Ba2InNpO6 [Fm-3m, No. 225] by DFT (r2SCAN) → average volume per atom 16 Å3/atom
BiMn2O5 [Pbam] by hybrid DFT (HSE06) → average volume per atom 12 Å3/atom [measured: volume 11.59 Å³/atom (diffraction)]
Mg2Ir5AlB2 [P4/mbm, No. 127] by DFT (r2SCAN) → average volume per atom 13 Å3/atom
Sc2IrZn16 [R3m] by DFT (r2SCAN) → average volume per atom 15 Å3/atom
Nb4Au [Fmmm, No. 69] by DFT (r2SCAN) → average volume per atom 18 Å3/atom
Ba2Ag3Zn4Ga [P-4m2, No. 115] by DFT (r2SCAN) → average volume per atom 23 Å3/atom
YIn2Al [P4/mmm, No. 123] by DFT (r2SCAN) → average volume per atom 23 Å3/atom
LaYMg2 [P4/mmm, No. 123] by DFT (r2SCAN) → average volume per atom 29 Å3/atom
Pd6Si [Cmcm, No. 63] by DFT (r2SCAN) → average volume per atom 15 Å3/atom
Ag2Cu5 [I4/mmm], started as I4/mmm by DFT (r2SCAN) → average volume per atom 13 Å3/atom
Ti4RuCu [P4/mmm, No. 123] by HSE03 → average volume per atom 15 Å3/atom
Y2ScInN4 [Cmmm, No. 65], at 7.5 GPa by DFT (r2SCAN) → average volume per atom 13 Å3/atom
Hf2NiPtCu2Al2 [P-4m2] by DFT (r2SCAN) → average volume per atom 15 Å3/atom
La4RuCu3 [Pmm2, No. 25] by SG4 → average volume per atom 23 Å3/atom
KCoZnH6 [P312] by DFT (r2SCAN) → average volume per atom 11 Å3/atom
InAlN2 [I-42d, No. 122] by r2SCAN+rVV10 → average volume per atom 13 Å3/atom